Calculated properties

NaFe$_4$Sb$_{12}$ (R3) by PBEsol+DMFT at 600 K with a fixed double counting, paramagnetic → DMFT spectral gap in the paramagnetic state 0.0 eV, correlation-induced mass enhancement calculated with DMFT 2.46, Sommerfeld coefficient γ per formula unit from DMFT 116.8 mJ/(mol K²), largest equal-time local moment ⟨m_z²⟩^(1/2) from dynamical mean-field theory (DMFT) 2.24 μB, largest persistent on-site moment along one axis in the paramagnetic DMFT solution 1.63 μB; vs measured: NaFe4Sb12 (Im-3): band gap = 0 eV (a metal, no gap), Sommerfeld coefficient = 145 mJ/(mol K²) (below 14 K, from the heat capacity, on a polycrystal)
TiV$_4$Mo (P2$_1$/m) by DFT-r2SCAN → E$_{hull}$ 14 meV per atom, cohesive energy E$_c$ 4.88 eV/atom, density of states at the Fermi level 0.75 per eV per atom, unenhanced Sommerfeld coefficient γ 10.62 mJ/(mol K²), mass density 6.58 g/cc
Mg$_8$RhIr$_2$ (Immm) by DFT-r2SCAN → E$_{hull}$ 40 meV per atom, cohesive energy E$_c$ 3.37 eV/atom, density of states at the Fermi level 0.38 per eV per atom, unenhanced Sommerfeld coefficient γ 9.9 mJ/(mol K²), mass density 5.88 g/cc, formation enthalpy with spin-orbit coupling -0.318 eV/atom
Na$_3$RhO$_4$ (P2/c) by DFT-r2SCAN → E$_{hull}$ 18 meV per atom, cohesive energy E$_c$ 3.89 eV/atom, density of states at the Fermi level 0.21 per eV per atom, unenhanced Sommerfeld coefficient γ 3.92 mJ/(mol K²), mass density 4.26 g/cc
HfGeSi$_2$O$_8$ (Immm) by DFT-r2SCAN → mean linear thermal expansivity at 300 K 4.392 10⁻⁶/K, mean Gruneisen parameter ⟨γ⟩ (300 K) 1.203, heat capacity at constant pressure (300 K) 198.8 J/(mol K), entropy S at T = 298.15 K 159.4 J/(mol K)
Ti$_4$As$_4$Te$_3$Se (C2) by PBEsol+DMFT → Sommerfeld coefficient γ 3.29 mJ/(mol K²)
MoAl$_5$ (R32) by PBEsol+DMFT → Sommerfeld coefficient γ 4.038 mJ/(mol K²)
PdInTe (F-43m) by DFT-r2SCAN → E$_{hull}$ 140 meV per atom, cohesive energy E$_c$ 3.28 eV/atom, density of states at the Fermi level 0.45 per eV per atom, unenhanced Sommerfeld coefficient γ 3.18 mJ/(mol K²), mass density 8.06 g/cc, formation enthalpy with spin-orbit coupling -0.349 eV/atom
Pt$_4$Al$_3$Sn$_5$ (P$\bar{4}$3m) by PET-OMAD-S (machine-learned potential) → mean linear thermal expansivity at 300 K 13.02 10⁻⁶/K, mean Gruneisen parameter ⟨γ⟩ (300 K) 2.207, heat capacity at constant pressure (300 K) 292.8 J/(mol K), entropy S at T = 298.15 K 449.4 J/(mol K)
V3Cr2Pd (P4/mmm) by DFT-r2SCAN → E$_{hull}$ 54 meV per atom, cohesive energy E$_c$ 4.24 eV/atom, density of states at the Fermi level 0.84 per eV per atom, unenhanced Sommerfeld coefficient γ 11.82 mJ/(mol K²), mass density 7.51 g/cc
ZrCoSi (P2$_1$/m), (010) slab, 5.7-Å-thick slab by PBEsol+DMFT → Sommerfeld coefficient γ 7.056 mJ/(mol K²)
BaZr$_3$O$_4$F$_6$ (Fm$\bar{3}$m) by DFT-r2SCAN → constant-volume heat capacity at 50 K 35 J/(mol K), constant-volume heat capacity at 100 K 115 J/(mol K), constant-volume heat capacity at 200 K 230 J/(mol K), constant-volume heat capacity at 298 K 281 J/(mol K), constant-volume heat capacity at 600 K 329 J/(mol K), constant-volume heat capacity at 1000 K 342 J/(mol K)
Ti$_2$W$_7$ (P$\bar{3}$m1), +1.2% [1$\bar{1}$00] uniaxial strain by PBEsol+DMFT → Sommerfeld coefficient γ 17.208 mJ/(mol K²)
ZrRuP2 (Pnma) by PET-MAD, harmonic, at constant volume, on a structure that the potential relaxed and DFT didn't → constant-volume heat capacity C$_V$ at 298 K (MLIP, harmonic approximation) 86.4 J/(mol K)
LaPt$_3$Al$_2$ (P6/mmm) by DFT-r2SCAN → E$_{hull}$ 0.0 meV per atom, cohesive energy E$_c$ 5.88 eV/atom, density of states at the Fermi level 0.31 per eV per atom, unenhanced Sommerfeld coefficient γ 4.38 mJ/(mol K²), mass density 11.87 g/cc, formation enthalpy with spin-orbit coupling -1.171 eV/atom
vanadium digermanide (VGe$_2$) (I4/mmm), (100) slab, 4.9-Å-thick slab by PBEsol+DMFT → Sommerfeld coefficient γ 7.704 mJ/(mol K²)
Bi$_4$Ta$_3$O$_{14}$ (C2/c) by DFT-r2SCAN → E$_{hull}$ 69 meV per atom, cohesive energy E$_c$ 5.63 eV/atom, density of states at the Fermi level 0.25 per eV per atom, unenhanced Sommerfeld coefficient γ 12.6 mJ/(mol K²), mass density 9.04 g/cc, formation enthalpy with spin-orbit coupling -2.072 eV/atom
La8Rh13C6 (P1) by PET-OMat, harmonic, on a structure that the potential relaxed and DFT didn't → upper-to-lower edge frequency ratio of the lowest phonon band gap (machine-learning potential, 1 if no gap) 1.12, ZPE (MLIP) 39.3 meV per atom, MLIP vibrational entropy S$_{vib}$ at 298 K 964 J/(mol K)
RuPt$_3$Ni$_2$ (P3m1), constrained to the RuCo$_3$Ni$_2$ lattice by PBEsol+DMFT → Sommerfeld coefficient γ 29.724 mJ/(mol K²)
ScZrPdIn (P4mm) by DFT-r2SCAN → E$_{hull}$ 71 meV per atom, cohesive energy E$_c$ 4.66 eV/atom, density of states at the Fermi level 0.70 per eV per atom, unenhanced Sommerfeld coefficient γ 6.56 mJ/(mol K²), mass density 7.36 g/cc
Fe$_2$Rh$_6$Pt (C2/m) by DFT-r2SCAN → E$_{hull}$ 45 meV per atom, cohesive energy E$_c$ 5.40 eV/atom, density of states at the Fermi level 0.93 per eV per atom, unenhanced Sommerfeld coefficient γ 19.71 mJ/(mol K²), mass density 12.49 g/cc, formation enthalpy with spin-orbit coupling -0.104 eV/atom
La$_2$MnNi$_3$P$_4$ (P$\bar{4}$m2) by DFT-r2SCAN → E$_{hull}$ 38 meV per atom, cohesive energy E$_c$ 4.91 eV/atom, density of states at the Fermi level 0.34 per eV per atom, unenhanced Sommerfeld coefficient γ 8.1 mJ/(mol K²), mass density 6.57 g/cc
CaAl$_2$Si$_6$O$_{16}$ (P1) by r2SCAN, quasi-harmonic to first order, at constant pressure, with the electrons' part, if any → heat capacity at constant pressure at 300 K (r2SCAN) 385 J/(mol K)
AlB$_3$C$_3$ (R$\bar{3}$c) by r2SCAN, harmonic → upper-to-lower edge frequency ratio of the lowest phonon band gap (r2SCAN, 1 if no gap) 1.01, zero-point energy (ZPE) calculated with r2SCAN 129.9 meV per atom, harmonic vibrational entropy at 298 K from r2SCAN 59.5 J/(mol K)
CdZnSeS (P3m1) by DFT-r2SCAN → phonon entropy S$_{ph}$(50 K) 23.6 J/(mol K), phonon entropy S$_{ph}$(100 K) 57.6 J/(mol K), phonon entropy S$_{ph}$(200 K) 111.6 J/(mol K), phonon entropy S$_{ph}$(298 K) 148.0 J/(mol K), phonon entropy S$_{ph}$(600 K) 215.6 J/(mol K), phonon entropy S$_{ph}$(1000 K) 266.0 J/(mol K)
γ′-trinickel aluminide (Ni3Al) (Pm$\bar{3}$m) by PBEsol+DMFT → Sommerfeld coefficient γ 21.140 mJ/(mol K²); vs measured: Sommerfeld coefficient = 26 mJ/(mol K²) (Cu3Au type)
BaHf$_2$O$_5$ (C2/m) by DFT-r2SCAN → constant-volume heat capacity at 50 K 37.6 J/(mol K), constant-volume heat capacity at 100 K 80.8 J/(mol K), constant-volume heat capacity at 200 K 133.6 J/(mol K), constant-volume heat capacity at 298 K 160.0 J/(mol K), constant-volume heat capacity at 600 K 187.2 J/(mol K), constant-volume heat capacity at 1000 K 195.2 J/(mol K)
Ba$_3$SrMg$_2$ (P4mm) by DFT-r2SCAN → E$_{hull}$ 22 meV per atom, cohesive energy E$_c$ 1.93 eV/atom, density of states at the Fermi level 0.78 per eV per atom, unenhanced Sommerfeld coefficient γ 11.04 mJ/(mol K²), mass density 3.10 g/cc
La$_3$Ir (Pnma) by DFT-r2SCAN → constant-volume heat capacity at 50 K 68.0 J/(mol K), constant-volume heat capacity at 100 K 89.6 J/(mol K), constant-volume heat capacity at 200 K 97.2 J/(mol K), constant-volume heat capacity at 298 K 98.4 J/(mol K), constant-volume heat capacity at 600 K 99.6 J/(mol K), constant-volume heat capacity at 1000 K 99.6 J/(mol K)
tulameenite (FePt$_2$Cu) by DFT-r2SCAN → E$_{hull}$ 39 meV per atom, cohesive energy E$_c$ 5.27 eV/atom, density of states at the Fermi level 0.52 per eV per atom, unenhanced Sommerfeld coefficient γ 4.92 mJ/(mol K²), mass density 15.45 g/cc, formation enthalpy with spin-orbit coupling -0.271 eV/atom; vs measured: density = 15.21 g/cm³ (tulameenite, calculated from X-ray cell)
Pd$_2$GaAl$_8$ (C2/m) by DFT-r2SCAN → E$_{hull}$ 77 meV per atom, cohesive energy E$_c$ 3.92 eV/atom, density of states at the Fermi level 0.22 per eV per atom, unenhanced Sommerfeld coefficient γ 5.7 mJ/(mol K²), mass density 4.70 g/cc
AgBSe2 (P-1) by r2SCAN+rVV10 → phonon entropy S$_{ph}$(50 K) 29.2 J/(mol K), phonon entropy S$_{ph}$(100 K) 63.6 J/(mol K), phonon entropy S$_{ph}$(200 K) 111.6 J/(mol K), phonon entropy S$_{ph}$(298 K) 144.4 J/(mol K), phonon entropy S$_{ph}$(600 K) 208.0 J/(mol K), phonon entropy S$_{ph}$(1000 K) 257.2 J/(mol K)